ScRhAs (scandium rhodium arsenide) in Pnma
functional: r²SCAN
unscreened plasma energy of free electrons: 2.74 eV
least unscreened plasma energy over polarisations: 1.88 eV
lowest plasmon: 19.41 eV
sunlight absorbed by an opaque piece: 52 %
daylight through a 10 nm film: 25 %
width of hyperbolic range: 0.00 eV

Ni$_2$Ge (dinickel germanide) in P4/nmm
functional: r²SCAN
states at the Fermi level per eV per atom of its element (Ni 3d): 0.26
states at the Fermi level per eV per atom of its element (Ge 4s): 0.049
states at the Fermi level per eV per atom of its element (Ge 4p): 0.16

Ba-Al-Sn compound BaAlSn in P6$_3$/mmc
functional: r²SCAN
bulk modulus: 40 GPa

Ca3MgTe4 in I4/mmm
functional: r²SCAN
density: 4.37 g/cm³
energy above competing phases: 45 meV/atom
cohesive energy: 3.79 eV/atom

C$_4$H$_8$Br$_4$O$_2$Sn in Pbcn
functional: r2SCAN+rVV10
hole mass (along c): 1.8 m_e
hole mass (along a): 9.2 m_e
hole mass (along b): 26 m_e

MnInB$_2$F$_8$ in P$\bar{3}$m1
functional: r2SCAN+U
computed band gap: 0.25 eV

HfP$_4$S$_{12}$ in I4$_1$/a
functional: r²SCAN
field gradient Vzz (Hf): 1.08 ×10²¹ V/m²
field gradient's asymmetry (Hf): 0.00
quadrupole coupling size (Hf): 88.0 MHz
highest NQR line (Hf): 18.9 MHz
field gradient Vzz (P): -3.27 ×10²¹ V/m²
field gradient's asymmetry (P): 0.60

GeS$_2$ (germanium disulfide) in P4$_2$/nmc, F$_\text{S}$
functional: r2SCAN+rVV10 with HSE06 band edges
emission width at 300 K (hole capture at charge -1): 0.41 eV

1L SnSe/Sb(01$\bar{1}$2)
functional: r2SCAN+rVV10
unrelaxed work of separation: 0.456 J/m²
work function of the contact: 4.223 eV
change of vacuum level on adding the sheet: -0.045 eV

K$_4$U$_3$MoO$_{12}$ (potassium uranium molybdenum oxide) in I4/mmm
functional: r2SCAN+U
rms displacement along one axis at 0 K (K): 0.060 Å
rms displacement along one axis at 0 K (U): 0.024 Å
rms displacement along one axis at 0 K (Mo): 0.032 Å
rms displacement along one axis at 0 K (O): 0.067 Å

Ti3PdO in Cmcm
functional: r²SCAN
interband ε2 (0.5 eV): 77
interband ε2 (0.75 eV): 50
interband ε2 (1 eV): 42
interband ε2 (1.25 eV): 35
interband ε2 (1.5 eV): 31
interband ε2 (2 eV): 24

Cu$_3$PTe$_4$ in P$\bar{4}$3m
functional: HSE
density of states within about 0.2 eV of the Fermi level: 0.183 states/eV per atom

Cr-Ni-Cu compound CrNi$_4$Cu in P4/mmm
functional: r²SCAN
permittivity at 633 nm (ε1): -10
permittivity at 633 nm (ε2): 23

Li-Mg-Pb compound Li$_6$MgPb$_2$ in P$\bar{3}$m1
functional: r²SCAN
formation energy: -0.34 eV per atom

Y$_2$Pd$_3$AuSi$_4$ (yttrium palladium gold silicide) in P$\bar{4}$m2
functional: r²SCAN
mean Bader charge (Y): 1.77 e
mean Bader charge (Pd): -1.23 e
mean Bader charge (Au): -1.12 e
mean Bader charge (Si): 0.32 e

I4/mmm XeF2(101) on R-3c InF3(01-12)
functional: r2SCAN+rVV10 with HSE06 band edges
valence offset (film less substrate): 2.34 eV
conduction offset (film less substrate): -0.22 eV

Ba$_4$As$_2$Te (0 2 1) surface in Cc
functional: r2SCAN+rVV10
surface energy: 0.66 J/m²

Pr-Ni-In compound Pr$_{11}$Ni$_4$In$_9$ in Cmmm, (0 1 0) surface plane, terminated by 2 In, with 2 Pr beneath
functional: r²SCAN
surface energy: 1.12 J/m²

Hf-Zr-Ni compound HfZr$_3$Ni$_2$ in Fmm2
functional: r²SCAN
volume: 18.1 Å³ per atom

In-Al compound In$_5$Al in C2/m
functional: GGA-PBEsol
lowest optical phonon at the zone centre (negative if imaginary): 15.78 cm⁻¹

CaFe3Si2O8(OH) in P21/c
functional: r2SCAN+U
nearest neighbours (H–O): 0.99 Å
nearest neighbours (Si–O): 1.60 Å
nearest neighbours (Fe–O): 1.96 Å
nearest neighbours (Ca–O): 2.30 Å

RbHSe (rubidium hydrogen selenide) in P2$_1$/m
functional: PBE0
lowest optical phonon at the zone centre (negative if imaginary): 30.36 cm⁻¹

TaSi$_2$(0001) on a RbYS$_2$(0001) substrate
functional: r2SCAN+rVV10
remark: this method failed a lab check: work of separation
work of separation: 0.30 J/m²

Th-Rh-Al compound ThRhAl in P$\bar{6}$2m
functional: r²SCAN
bulk modulus: 124 GPa

CdRbClBr$_2$ in P2$_1$/m
functional: r2SCAN+D3(BJ)-ATM
remark: without LO-TO splitting
highest zone-center phonon: 259 cm⁻¹

Ti$_3$O$_3$N$_2$ in Cm, S$_\text{N}$, at (0.82, 0, 0.06), Wyckoff 2a
functional: DD-RSH-CAM
remark: further charges may be stable
transition level above valence band (+1/0): 3.22 eV

Mo-Zn-Al compound MoZn$_2$Al in P4/mmm
functional: DFT-LDA
volume: 13.7 Å³ per atom

Mg$_2$BaSi$_2$O$_7$ in C2/c, at T = 300 K
functional: r²SCAN
lattice thermal conductivity (a): 1.3 W/(m K)
lattice thermal conductivity (b): 1.9 W/(m K)
lattice thermal conductivity (c): 2.1 W/(m K)

Mg$_2$VO$_4$ (magnesium vanadium oxide) in I4$_1$/amd
functional: r2SCAN+DMFT at 600 K, paramagnetic
largest instantaneous local moment along one axis by DMFT: 1.51 μB
paramagnet's largest lasting local moment along one axis by DMFT: 0.97 μB

Li$_2$TiV$_3$O$_8$ (lithium titanium vanadium oxide) in R$\bar{3}$m
functional: r2SCAN+U
nearest neighbours (Li–O): 1.96 Å
nearest neighbours (Ti–O): 1.97 Å
nearest neighbours (V–O): 1.98 Å

SrSn(PO4)2 in C2/c, at 300 K
functional: r²SCAN
frequency below which heat is carried (50%): 55 cm-1
frequency below which heat is carried (90%): 212 cm-1

MnPS$_3$ (manganese phosphorus trisulfide) in C2/m
functional: rev-vdW-DF2
spin moment of Mn: 4.13 μB
experimental value: ordered moment 4.43 μB (for Mn, by neutron diffraction)